Computed values

purple plague (AuAl₂) (Fm3̄m) by PBEsol => lowest optical phonon frequency at Γ (imaginary shown as negative) 229.1 cm⁻¹, mean linear expansion coefficient α at 300 K 10.18 ×10⁻⁶ K⁻¹, Grüneisen γ(300 K) 1.663, Cp at 300 K 70.08 J/(mol K), standard entropy at 298.15 K 90.33 J/(mol K)
ordered CdS₀.₅Te₀.₅ (P4̄m2) by PBEsol => lowest optical phonon frequency at Γ (imaginary shown as negative) 40.96 cm⁻¹, Grüneisen γ(300 K) 0.475, Cp at 300 K 47.78 J/(mol K), standard entropy at 298.15 K 84.74 J/(mol K)
ilmenite sodium antimonate (NaSbO3) (R3̄) by PBEsol => lowest optical phonon frequency at Γ (imaginary shown as negative) 151.0 cm⁻¹, mean linear expansion coefficient α at 300 K 13.54 ×10⁻⁶ K⁻¹, Grüneisen γ(300 K) 1.143, Cp at 300 K 97.00 J/(mol K), standard entropy at 298.15 K 98.00 J/(mol K)
Heusler HfAu₂In by PBEsol => lowest optical phonon frequency at Γ (imaginary shown as negative) 86.17 cm⁻¹, mean linear expansion coefficient α at 300 K 12.57 ×10⁻⁶ K⁻¹, Grüneisen γ(300 K) 2.555, Cp at 300 K 101.68 J/(mol K), standard entropy at 298.15 K 196.20 J/(mol K)
Ca₂Sb (I4/mmm) by PET-OMAD-S (machine-learned potential) => lowest optical phonon frequency at Γ (imaginary shown as negative) 71.30 cm⁻¹, mean linear expansion coefficient α at 300 K 16.54 ×10⁻⁶ K⁻¹, CTE perpendicular to c at 300 K 21.77 ×10⁻⁶ K⁻¹, linear expansion coefficient α∥c at 300 K 6.077 ×10⁻⁶ K⁻¹, Grüneisen γ(300 K) 1.333, Cp at 300 K 73.65 J/(mol K)
LiMgPdSn (F4̄3m) by PBEsol => lowest optical phonon frequency at Γ (imaginary shown as negative) 129.8 cm⁻¹, mean linear expansion coefficient α at 300 K 17.27 ×10⁻⁶ K⁻¹, Grüneisen γ(300 K) 1.879, Cp at 300 K 94.80 J/(mol K), standard entropy at 298.15 K 128.52 J/(mol K)
Cr₃Si (trichromium silicide) (Pm3̄n) by PET-OMAD-S (machine-learned potential) => lowest optical phonon frequency at Γ (imaginary shown as negative) 216.0 cm⁻¹, mean linear expansion coefficient α at 300 K 6.720 ×10⁻⁶ K⁻¹, Grüneisen γ(300 K) 1.565, Cp at 300 K 85.20 J/(mol K), standard entropy at 298.15 K 78.20 J/(mol K); vs lab value: linear thermal expansion coefficient = 10.5 10⁻⁶/K (A15), heat capacity = 90.16 J/(mol K) (298.15 K), standard entropy = 85.8 J/(mol K) (cubic, 298 K)
Lu (lutetium) (P6₃/mmc) by PBEsol => lowest optical phonon frequency at Γ (imaginary shown as negative) 72.34 cm⁻¹, mean linear expansion coefficient α at 300 K 8.873 ×10⁻⁶ K⁻¹, CTE perpendicular to c at 300 K 5.806 ×10⁻⁶ K⁻¹, linear expansion coefficient α∥c at 300 K 15.01 ×10⁻⁶ K⁻¹, Grüneisen γ(300 K) 0.866, Cp at 300 K 25.86 J/(mol K); vs lab value: linear thermal expansion coefficient = 9.9 10⁻⁶/K (hcp, 297 K, polycrystal average), linear thermal expansion coefficient = 4.8 10⁻⁶/K (A3 (hP2), single crystal, in the basal plane, 297 K), linear thermal expansion coefficient = 20 10⁻⁶/K (A3 (hP2), single crystal, along c, 297 K), Grüneisen parameter = 1.15 (hcp), heat capacity = 27.1 J/(mol K) (hexagonal, 298 K)
YPd₂Si₂ (I4/mmm) by PET-OMAD-S (machine-learned potential) => lowest optical phonon frequency at Γ (imaginary shown as negative) 107.2 cm⁻¹, mean linear expansion coefficient α at 300 K 11.09 ×10⁻⁶ K⁻¹, Grüneisen γ(300 K) 1.930, Cp at 300 K 116.05 J/(mol K), standard entropy at 298.15 K 153.35 J/(mol K)
tetragonal BaO2 (I4/mmm) by PET-OMAD-S (machine-learned potential) => lowest optical phonon frequency at Γ (imaginary shown as negative) 159.4 cm⁻¹, mean linear expansion coefficient α at 300 K 26.64 ×10⁻⁶ K⁻¹, CTE perpendicular to c at 300 K 35.44 ×10⁻⁶ K⁻¹, linear expansion coefficient α∥c at 300 K 9.027 ×10⁻⁶ K⁻¹, Grüneisen γ(300 K) 2.747, Cp at 300 K 69.24 J/(mol K); vs lab value: heat capacity = 67.3 J/(mol K) (298.15 K)
Ni₂ZrSi₂ (I4/mmm) by PET-OMAD-S (machine-learned potential) => lowest optical phonon frequency at Γ (imaginary shown as negative) 165.7 cm⁻¹, mean linear expansion coefficient α at 300 K 7.929 ×10⁻⁶ K⁻¹, Grüneisen γ(300 K) 1.458, Cp at 300 K 110.15 J/(mol K), standard entropy at 298.15 K 127.10 J/(mol K)
hcp Hf (P63/mmc) by PBEsol => lowest optical phonon frequency at Γ (imaginary shown as negative) 78.99 cm⁻¹, mean linear expansion coefficient α at 300 K 6.550 ×10⁻⁶ K⁻¹, Grüneisen γ(300 K) 1.172, Cp at 300 K 25.18 J/(mol K), standard entropy at 298.15 K 44.83 J/(mol K); vs lab value: linear thermal expansion coefficient = 6 10⁻⁶/K (hexagonal), Grüneisen parameter = 0.98, heat capacity = 26.2 J/(mol K), standard entropy = 44 J/(mol K) (298 K)
chalcopyrite CuInSe2 (I-42d) by PBEsol => lowest optical phonon frequency at Γ (imaginary shown as negative) 55.09 cm⁻¹, mean linear expansion coefficient α at 300 K 6.555 ×10⁻⁶ K⁻¹, Grüneisen γ(300 K) 0.758, Cp at 300 K 95.96 J/(mol K), standard entropy at 298.15 K 158.72 J/(mol K); vs lab value: linear thermal expansion coefficient = 6.6 10⁻⁶/K, standard entropy = 158.2 J/(mol K) (298.15 K, adiabatic calorimetry)
L21 ScPd₂Al by PBEsol => lowest optical phonon frequency at Γ (imaginary shown as negative) 101.2 cm⁻¹, mean linear expansion coefficient α at 300 K 13.14 ×10⁻⁶ K⁻¹, Grüneisen γ(300 K) 2.283, Cp at 300 K 97.68 J/(mol K), standard entropy at 298.15 K 140.00 J/(mol K)
YPd₂Sn (Fm3̄m) by PBEsol => lowest optical phonon frequency at Γ (imaginary shown as negative) 66.95 cm⁻¹, mean linear expansion coefficient α at 300 K 18.64 ×10⁻⁶ K⁻¹, Grüneisen γ(300 K) 3.196, Cp at 300 K 103.92 J/(mol K), standard entropy at 298.15 K 184.00 J/(mol K)
ordered Ga₀.₇₅Al₀.₂₅As (P4̄m2) by PET-OMAD-S (machine-learned potential) => lowest optical phonon frequency at Γ (imaginary shown as negative) 63.41 cm⁻¹, mean linear expansion coefficient α at 300 K 5.810 ×10⁻⁶ K⁻¹, Grüneisen γ(300 K) 0.668, Cp at 300 K 46.28 J/(mol K), standard entropy at 298.15 K 64.88 J/(mol K)
NaYS₂ (sodium yttrium sulfide) (R3̄m) by PET-OMAD-S (machine-learned potential) => lowest optical phonon frequency at Γ (imaginary shown as negative) 125.5 cm⁻¹, mean linear expansion coefficient α at 300 K 23.99 ×10⁻⁶ K⁻¹, CTE perpendicular to c at 300 K 10.03 ×10⁻⁶ K⁻¹, linear expansion coefficient α∥c at 300 K 51.92 ×10⁻⁶ K⁻¹, Grüneisen γ(300 K) 1.967, Cp at 300 K 96.96 J/(mol K)
NbO (Pm-3m) by PBEsol => lowest optical phonon frequency at Γ (imaginary shown as negative) 164.5 cm⁻¹, mean linear expansion coefficient α at 300 K 4.916 ×10⁻⁶ K⁻¹, Grüneisen γ(300 K) 1.441, Cp at 300 K 40.44 J/(mol K), standard entropy at 298.15 K 39.56 J/(mol K); vs lab value: linear thermal expansion coefficient = 4.8 10⁻⁶/K (295 to 1123 K, quoted in a table), heat capacity = 9.86 cal/(mol K) (298 K), standard entropy = 48.1 J/(mol K) (298 K)
half-Heusler HfNiSi by PET-OMAD-S (machine-learned potential) => lowest optical phonon frequency at Γ (imaginary shown as negative) 241.7 cm⁻¹, mean linear expansion coefficient α at 300 K 7.152 ×10⁻⁶ K⁻¹, Grüneisen γ(300 K) 1.427, Cp at 300 K 68.01 J/(mol K), standard entropy at 298.15 K 81.69 J/(mol K)
ordered Mg₀.₅Cd₀.₅Se (P3m1) by PET-OMAD-S (machine-learned potential) => lowest optical phonon frequency at Γ (imaginary shown as negative) 36.06 cm⁻¹, mean linear expansion coefficient α at 300 K 3.432 ×10⁻⁶ K⁻¹, CTE perpendicular to c at 300 K 5.151 ×10⁻⁶ K⁻¹, linear expansion coefficient α∥c at 300 K -0.006 ×10⁻⁶ K⁻¹, Grüneisen γ(300 K) 0.340, Cp at 300 K 47.26 J/(mol K)
PtAl₃ (P6̄m2) by PBEsol => lowest optical phonon frequency at Γ (imaginary shown as negative) 104.8 cm⁻¹, mean linear expansion coefficient α at 300 K 14.96 ×10⁻⁶ K⁻¹, CTE perpendicular to c at 300 K 16.79 ×10⁻⁶ K⁻¹, linear expansion coefficient α∥c at 300 K 11.29 ×10⁻⁶ K⁻¹, Grüneisen γ(300 K) 2.019, Cp at 300 K 95.24 J/(mol K)
ordered Al₀.₅Ga₀.₅P (P4̄m2) by PBEsol => lowest optical phonon frequency at Γ (imaginary shown as negative) 116.8 cm⁻¹, mean linear expansion coefficient α at 300 K 3.748 ×10⁻⁶ K⁻¹, Grüneisen γ(300 K) 0.555, Cp at 300 K 42.54 J/(mol K), standard entropy at 298.15 K 47.76 J/(mol K)
half-Heusler TiNiGe by PBEsol => lowest optical phonon frequency at Γ (imaginary shown as negative) 245.9 cm⁻¹, ⟨ε∞⟩ 21.69, mean linear expansion coefficient α at 300 K 7.989 ×10⁻⁶ K⁻¹, Grüneisen γ(300 K) 1.499, Cp at 300 K 68.31 J/(mol K), standard entropy at 298.15 K 76.38 J/(mol K)
CaCrO4 (I41/amd) by PET-OMAD-S (machine-learned potential) => lowest optical phonon frequency at Γ (imaginary shown as negative) 56.46 cm⁻¹, mean linear expansion coefficient α at 300 K 8.989 ×10⁻⁶ K⁻¹, CTE perpendicular to c at 300 K 5.065 ×10⁻⁶ K⁻¹, linear expansion coefficient α∥c at 300 K 16.84 ×10⁻⁶ K⁻¹, Grüneisen γ(300 K) 0.874, Cp at 300 K 111.48 J/(mol K); vs lab value: linear thermal expansion coefficient = 20.6 10⁻⁶/K (powder, along c, 298 to 848 K, variable-temperature X-ray diffraction)
wurtzite boron nitride (BN), pressurized to 16 GPa by PBE => lowest optical phonon frequency at Γ (imaginary shown as negative) 475.7 cm⁻¹, mean linear expansion coefficient α at 300 K 1.407 ×10⁻⁶ K⁻¹, CTE perpendicular to c at 300 K 1.397 ×10⁻⁶ K⁻¹, linear expansion coefficient α∥c at 300 K 1.429 ×10⁻⁶ K⁻¹, Grüneisen γ(300 K) 0.804, Cp at 300 K 15.586 J/(mol K); vs lab value: BN (wurtzite (w-BN), P63mc) at ambient pressure: linear thermal expansion coefficient = 2.7 10⁻⁶/K; BN (wurtzite, P63mc) at ambient pressure: linear thermal expansion coefficient = 2.3 10⁻⁶/K (in the basal plane, 300 K), linear thermal expansion coefficient = 2.7 10⁻⁶/K (along c, 300 K), heat capacity = 16.63 J/(mol K) (298 K)
RuIr (P3̄m1) by PET-OMAD-S (machine-learned potential) => lowest optical phonon frequency at Γ (imaginary shown as negative) 105.1 cm⁻¹, mean linear expansion coefficient α at 300 K 7.016 ×10⁻⁶ K⁻¹, CTE perpendicular to c at 300 K 6.773 ×10⁻⁶ K⁻¹, linear expansion coefficient α∥c at 300 K 7.501 ×10⁻⁶ K⁻¹, Grüneisen γ(300 K) 2.573, Cp at 300 K 47.52 J/(mol K)
FeAsS (P21/c) by PBEsol => lowest optical phonon frequency at Γ (imaginary shown as negative) 142.8 cm⁻¹, mean linear expansion coefficient α at 300 K 7.145 ×10⁻⁶ K⁻¹, Grüneisen γ(300 K) 1.398, Cp at 300 K 63.78 J/(mol K), standard entropy at 298.15 K 61.14 J/(mol K); vs lab value: linear thermal expansion coefficient = 10.3 10⁻⁶/K (300 to 673 K, in situ synchrotron X-ray diffraction), heat capacity = 70.17 J/(mol K) (arsenopyrite, 273 to 373 K, mean over 0-100 C), standard entropy = 68.5 J/(mol K) (arsenopyrite, 298 K)
BaH2 (Fm-3m) by PBEsol => lowest optical phonon frequency at Γ (imaginary shown as negative) 543.0 cm⁻¹, mean linear expansion coefficient α at 300 K 11.20 ×10⁻⁶ K⁻¹, Grüneisen γ(300 K) 0.823, Cp at 300 K 46.56 J/(mol K), standard entropy at 298.15 K 58.83 J/(mol K); vs lab value: BaH2 (Pnma): heat capacity = 46 J/(mol K) (298 K), standard entropy = 63 J/(mol K) (298 K)
YTlS₂ (R3̄m) by PBEsol => lowest optical phonon frequency at Γ (imaginary shown as negative) 50.80 cm⁻¹, mean linear expansion coefficient α at 300 K 16.94 ×10⁻⁶ K⁻¹, CTE perpendicular to c at 300 K 12.50 ×10⁻⁶ K⁻¹, linear expansion coefficient α∥c at 300 K 25.83 ×10⁻⁶ K⁻¹, Grüneisen γ(300 K) 1.670, Cp at 300 K 96.80 J/(mol K)
YRh2 (Fd-3m) by PET-OMAD-S (machine-learned potential) => lowest optical phonon frequency at Γ (imaginary shown as negative) 63.08 cm⁻¹, mean linear expansion coefficient α at 300 K 9.284 ×10⁻⁶ K⁻¹, Grüneisen γ(300 K) 1.956, Cp at 300 K 72.75 J/(mol K), standard entropy at 298.15 K 109.38 J/(mol K)
PtAs2 (Pa-3) by PBEsol => lowest optical phonon frequency at Γ (imaginary shown as negative) 100.8 cm⁻¹, mean linear expansion coefficient α at 300 K 6.587 ×10⁻⁶ K⁻¹, Grüneisen γ(300 K) 1.452, Cp at 300 K 69.84 J/(mol K), standard entropy at 298.15 K 88.98 J/(mol K)
Ga₂PN (P4̄m2) by PBEsol => lowest optical phonon frequency at Γ (imaginary shown as negative) 126.0 cm⁻¹, mean linear expansion coefficient α at 300 K 5.558 ×10⁻⁶ K⁻¹, CTE perpendicular to c at 300 K 6.511 ×10⁻⁶ K⁻¹, linear expansion coefficient α∥c at 300 K 3.652 ×10⁻⁶ K⁻¹, Grüneisen γ(300 K) 0.887, Cp at 300 K 82.44 J/(mol K)